Simulation summary

Within HSE06, InSbO4 (P21/c) is found to have a calculated least direct gap of 2.94 eV, a calculated band gap with spin-orbit coupling of 2.94 eV and a calculated least direct gap with spin-orbit coupling of 2.94 eV.

Within HSE06, Rb2Cd2BiAs (P4mm) is found to have a calculated least direct gap of 0.44 eV and a calculated band gap with spin-orbit coupling of 0.00 eV.

C16H15NO (P1) was studied in HSE06, where its calculated least direct gap equals 4.70 eV and its calculated band gap with spin-orbit coupling equals 4.65 eV.

Within HSE06, ordered Mg0.5Zn0.5Sb2 (P21/c, no. 14) is found to have a calculated least direct gap of 0.78 eV.

Within HSE06+D3, As4CdGa4S (R3m, no. 160) is found to have a calculated least direct gap of 1.47 eV, a density of 5.34 g/cm³ and an energy above competing phases of 10 meV/atom.

Within HSE06, C5H6AgClN2O4 (P-1) is found to have a calculated least direct gap of 4.10 eV and a calculated band gap with spin-orbit coupling of 4.05 eV.

CLiNiO7S (P21, no. 4) was studied in HSE06, where its calculated least direct gap equals 2.14 eV.

Within r²SCAN, Al4As4CdS (Cm, no. 8) is found to have a calculated least direct gap of 1.01 eV.

Within HSE06, HoCoO3 (Pnma) (remark: 4f levels left out) is found to have a calculated least direct gap of 3.21 eV.

Cr3GaO6 (R3, no. 146) was studied in HSE06, where its calculated least direct gap equals 4.57 eV, its density equals 5.54 g/cm³ and its energy above competing phases equals 19 meV/atom.

Cl2I2PbTl2 (I4/mmm, no. 139) was studied in HSE06, where its calculated least direct gap equals 2.98 eV, its calculated band gap with spin-orbit coupling equals 2.02 eV and its calculated least direct gap with spin-orbit coupling equals 2.02 eV.

AlH2K (Cmcm, no. 63) was studied in r²SCAN, where its calculated least direct gap equals 1.40 eV.

Within r2SCAN0, 2H-gallium monosulfide is found to have a calculated least direct gap of 3.88 eV. In experiments on it, the smallest direct gap is 2.79 eV (powder, diffuse reflectance).

delafossite CuCoO2 (R-3m) was studied in HSE06, where its calculated least direct gap equals 3.21 eV and its calculated band gap with spin-orbit coupling equals 2.42 eV.

KNiH9C2O10 (P-1) was studied in HSE06, where its calculated least direct gap equals 6.34 eV.

Within HSE06, Al2AmO8Si2 (P-3c1, no. 165) is found to have a calculated least direct gap of 1.98 eV.

Within r2SCAN+rVV10, K2MnZr2Se6 (C2/m) is found to have a calculated least direct gap of 1.15 eV.

Within HSE06, ordered Mg0.2Zn0.8Te (P3m1, no. 156) is found to have a calculated least direct gap of 2.29 eV, a calculated band gap with spin-orbit coupling of 1.98 eV and a calculated least direct gap with spin-orbit coupling of 1.98 eV.

ordered Ba0.2Sr0.8O (I4/m, no. 87) was studied in HSE06, where its calculated least direct gap equals 4.05 eV.

Gd2O9W2 (P21/c, no. 14) was studied in HSE06, where its calculated least direct gap equals 4.74 eV and its calculated band gap with spin-orbit coupling equals 4.70 eV.

Within HSE06, potassium hexachloroniobate(V) (F-43m, no. 216) is found to have a calculated least direct gap of 3.16 eV.

FIOPb2 (Cmme, no. 67) was studied in HSE06, where its calculated least direct gap equals 3.46 eV and its calculated band gap with spin-orbit coupling equals 2.67 eV.

Within r2SCAN+U, F6KNiTl (P-31c, no. 163) is found to have a calculated least direct gap of 3.18 eV and a calculated band gap with spin-orbit coupling of 3.08 eV.

Within HSE06, β-La2O6W (P212121, no. 19) is found to have a calculated least direct gap of 4.81 eV and a calculated band gap with spin-orbit coupling of 4.67 eV.